Simulation summary

When NSc4Se3 (Cmmm, orthorhombic) is calculated with r²SCAN, the Sc 3d orbital occupancy per atom is 1.7, the scandium 3d band centre (filled states only, Fermi level at zero) is -3.08 eV, the N 2p orbital occupancy per atom is 4.3, the nitrogen 2p band centre (filled states only, Fermi level at zero) is -4.37 eV, the Se 4p orbital occupancy per atom is 4.7 and the selenium 4p band centre (filled states only, Fermi level at zero) is -4.79 eV.

We ran r²SCAN on the 193Ir Mössbauer spectrum of IrMg6Pt2 (P-3m1, trigonal) and found that its Ir isomer shift relative to Ir metal is 0.02 mm/s.

We ran r2SCAN with HSE06 band edges on the α-Ga2O3 (0001)/LaIr5 interface (remark: this method failed its lab check) and found that its electron injection barrier is 1.12 eV and its hole injection barrier is 3.50 eV.

When Lu5Sn3 (P6_3/mcm, hexagonal) is calculated with r²SCAN, the principal component of the electric field gradient at the tin site is 10.5 ×10²¹ V/m² and the asymmetry parameter of the electric field gradient at Sn is 0.02.

We ran r2SCAN+DMFT at 600 K with a fixed double counting, paramagnetic on C2O4Ti9 (P-3c1, trigonal) and found that its PM-state E_gap (DMFT) is 0.0 eV, its DMFT mass enhancement is 1.16, its instantaneous local moment (DFT+DMFT) is 1.54 μB and its long-time local moment from DMFT is 0.08 μB.

We ran r²SCAN on scandium niobate (Cmc2_1, orthorhombic) and found that its average volume per atom is 12.7 Å3/atom.

We ran r2SCAN+SOC on Ag5Ba2LaS6 (C2/m, monoclinic) and found that its Seebeck coefficient along the maximum-conductivity direction at zero doping and T = 900 K is -528 uV/K and its intrinsic Seebeck coefficient along the second most conductive axis at 900 K is -702 uV/K.

We ran r²SCAN on rutile GeO2 (P42/mnm) and found that its Ge phonon band center is 289 cm^-1 and its O phonon band center is 538 cm^-1.

When InO6RhSb (P-31c, trigonal) is calculated with HSE, the calculated min. direct gap is 1.30 eV.

We ran r²SCAN on MgCuPI (Pmm2) and found that its heat of formation is -0.37 eV per atom.

We ran r²SCAN on TiO2 (Pbca) and found that its average volume per atom is 9.5 Å3/atom. As measured, TiO2 (P42/mnm) has a volume of 10.41 Å³/atom (diffraction).

When AgI6LaLi2 (P-3m1, trigonal) is calculated with GGA-PBEsol, the calculated E_g^dir is 2.820 eV.

When LaIrP2 (R-3m) is calculated with r²SCAN, the phosphorus 3p band centre (filled states only, Fermi level at zero) is -4.14 eV.

When orthorhombic silver gallium sulfide is calculated with r²SCAN, the mean Bader charge on silver atoms is 0.45 e, the mean Bader charge on gallium atoms is 1.34 e and the mean Bader charge on sulfur atoms is -0.89 e.

We ran r2SCAN+rVV10 on In2Sn2Te5 (C2/m, monoclinic) and found that its mean Bader charge on indium atoms is 0.81 e, its mean Bader charge on tin atoms is 0.72 e and its mean Bader charge on tellurium atoms is -0.61 e.

We ran r2SCAN+D4 on chalcopyrite zinc germanium arsenide and found that its bulk modulus K is 72 GPa.

We ran r²SCAN on Ag3In2Sn2 (C2/m) and found that its real dielectric function ε_1(633 nm) is -20 and its ε_2 at 633 nm is 22.

When AgH4MoNS4 (I-4, tetragonal) is calculated with r2SCAN+rVV10, the heat of formation is -0.42 eV per atom.

When BiCu3F12Rb2 (C2/m, monoclinic) is calculated with r2SCAN+U, the principal component of the electric field gradient at the rubidium site is -2.77 ×10²¹ V/m², the asymmetry parameter of the electric field gradient at Rb is 0.58, the Rb quadrupolar coupling magnitude is 8.95 MHz, the highest nuclear quadrupole resonance frequency of rubidium is 4.72 MHz, the principal component of the electric field gradient at the bismuth site is -5.15 ×10²¹ V/m² and the asymmetry parameter of the electric field gradient at Bi is 0.52.

We ran r2SCAN+rVV10 on K3Sb2 (C2/c) and found that its K 3p orbital occupancy per atom is 6.0, its potassium 3p band centre (filled states only, Fermi level at zero) is -14.81 eV, its Sb 5s orbital occupancy per atom is 1.7, its antimony 5s band centre (filled states only, Fermi level at zero) is -8.46 eV, its Sb 5p orbital occupancy per atom is 4.1 and its antimony 5p band centre (filled states only, Fermi level at zero) is -1.49 eV.

We ran r²SCAN on AuNiPd (P4/nmm, tetragonal) and found that its CIELAB lightness L* is 84, its CIELAB a* (+ red, − green) is -1, its b* (CIELAB color) is 3 and its colour coordinate C* (CIELAB) is 3.

We ran r2SCAN+rVV10 on CsMgAsCl6 (P312) and found that its m_n* parallel to the (001) plane is 2.4 m0 and its effective electron mass in the c direction is 2.5 m0.

When AgCa2In (Fm-3m, cubic) is calculated with HSE (remark: without LO-TO splitting), the highest Γ-point phonon frequency is 182 cm^-1.

When Zn(IO3)2·2H2O (P-1, triclinic) is calculated with DD-r2SCANH with spin-orbit coupling, the calculated energy gap is 6.03 eV.

We ran r²SCAN on B4Hf3Se (P-6m2, hexagonal) and found that its calculated density is 11.38 g/cc, its energy relative to the most stable decomposition products is 72 meV per atom, its atomization energy per atom is 6.87 eV per atom and its Fermi-level density of states is 0.11 per eV per atom.

We ran r²SCAN on AlCaSn (Pnma, orthorhombic) and found that its density of states at the Fermi energy including spin-orbit interaction is 0.39 per eV per atom.

When the (110) surface of AgInSeS (Cc) (ending in S over In, S and In and, on the other side, ending in Ag over Se) is calculated with r2SCAN+rVV10, the surface energy averaged over both terminations is 0.52 J m⁻² and the isotropic part of the mean tensile surface stress is 0.0 N/m.

We ran r2SCAN shifted to the HSE06 gap on Br4Cl2Li3Sc (C2, monoclinic) and found that its principal refractive index at 589 nm (axis inclined 29° to c) is 1.82, its refractive index at 589 nm in a direction 49° from the a axis is 1.87 and its b-axis refractive index at 589 nm is 1.89.

When SrS3 (Aea2) is calculated with r²SCAN, the NLO coefficient d_powder is 18.6 pm/V, the maximum second-order NLO coefficient d for co-polarized fundamental and SH waves is 32.4 pm/V and the Miller's delta is 0.299 pm/V.

We ran r²SCAN on AsCrP (C2/m, monoclinic) and found that its net spin moment is 0.00 μB per atom.

When K2Pd3Tl (R-3m, rhombohedral) is calculated with r²SCAN, the CIELAB lightness L* is 76, the CIELAB a* (+ red, − green) is 1, the b* (CIELAB color) is -2 and the colour coordinate C* (CIELAB) is 3.

We ran HSE on S2SeY2 (Pnma, orthorhombic) and found that its calculated min. direct gap is 1.45 eV.